GGA-PBEsol run on LiGeBO4 [I-4] finished: net magnetic moment μ = 0.0 μ_B/atom
HSE run on Na2KRb3P2 [P-4m2] finished: calculated direct band gap = 1.69 eV
r²SCAN run on Ga4Zn4Mn4Sc [I4/mmm] finished: volume = 15 Å^3/atom
r²SCAN run on VFe2Si [Fm-3m] finished: volume = 11 Å^3/atom; vs experimental value: volume 11.15 Å³/atom (diffraction)
an optimally tuned hybrid with spin-orbit coupling run on alpha-GaGeTe finished: calculated band gap = 0.8 eV
GGA-PBE run on AlKS2 [I-42d] finished: density = 2.09 g/cc, E_compound − E_competing phases = -72 meV per atom, cohesion energy = 3.88 eV per atom
r²SCAN+rVV10 run on Rb2SiSeS2 [C2/m] finished: density = 3.14 g/cc, E_compound − E_competing phases = 18 meV per atom, cohesion energy = 3.80 eV per atom
HSE run on BiNa3O4 [P2/c] finished: calculated direct band gap = 2.76 eV; vs experimental value: band gap 2.61 eV (monoclinic, powder)
r²SCAN+U run on CrFeLi2O4 [P2/c] finished: volume = 9 Å^3/atom
RPBE run on ScAlN2 [P4/nmm], +0.8% biaxial strain in the (001) plane finished: volume = 10 Å^3/atom
GGA-PBEsol run on AlCu2Ru [P-3m1] (remark: doubtful) finished: average Fermi velocity = 3.126 10⁵ m/s
GGA-PBEsol run on ordered Ta0.5Nb0.5Mo [Fm-3m] finished: density = 11.86 g/cc, mean distance to the closest neighbouring atom = 2.767 Å, unit cell dimension a = 6.389 Å, average of the 8 shortest interatomic distances from the Nb site = 2.767 Å
r²SCAN+rVV10 run on Lu4Pt3Sb4 [P-43m] finished: net magnetic moment μ = 0.0 μ_B/atom
rSCAN run on CuLi2As [P63/mmc], at the lattice parameters of Li2CuP finished: calculated band gap = 0.0 eV
r²SCAN run on Ta2CaS4 [Pnnm] finished: volume = 20 Å^3/atom
r²SCAN+rVV10 run on AuCaSb [P63mc] finished: density = 8.15 g/cc, cohesion energy = 3.85 eV per atom, electronic DOS g(EF) = 0.02 per eV per atom
GGA-PBE run on Al2IrTi [I-4m2], at the lattice parameters of TiAgAl2 finished: density of states within about 0.2 eV of the Fermi energy = 0.625 states/eV per atom, average Fermi velocity = 3.524 10⁵ m/s
r²SCAN run on NiY2O2 [I4/mmm] finished: daylight transmittance at a film thickness of 200 nm = 0.0 %
a constant relaxation time in r²SCAN with spin-orbit coupling run on SrGaSiH [P3m1], temperature: 600, doping: 20 finished: constant-relaxation-time thermoelectric power for 10²⁰ electrons/cm³ at 600 K = -194 μV/K, CRTA Seebeck coefficient α at a p-type carrier density of 10²⁰ cm⁻³ and 600 K = 166 μV/K
r²SCAN run on Ni2ZnTeO6 [R3] finished: density = 6.42 g/cc, E_compound − E_competing phases = 1 meV per atom, cohesion energy = 4.28 eV per atom
GGA-PBEsol run on CsCl-type RuSi [Pm-3m] finished: Hill-averaged shear modulus GH = 119.3 GPa, Young's modulus E in the Hill approximation = 313.4 GPa, elastic stiffness coefficient c11 = 540.3 GPa, elastic stiffness coefficient c12 = 149.0 GPa, elastic stiffness coefficient c44 = 84.71 GPa, Poisson's ratio νH in the Hill approximation = 0.313
PBE+D3(BJ) run on ordered In0.5Ga0.5Se [P-3m1], 2D sheet, 1 monolayer finished: cleaving energy = 0.3 J/m2
r²SCAN run on KCo2O4H [P-3m1] finished: net magnetic moment μ = 0.0 μ_B/atom
r²SCAN run on Ti3Ru3Rh2Ge2 [P4/nmm] finished: density = 9.40 g/cc, cohesion energy = 5.93 eV per atom, electronic DOS g(EF) = 0.28 per eV per atom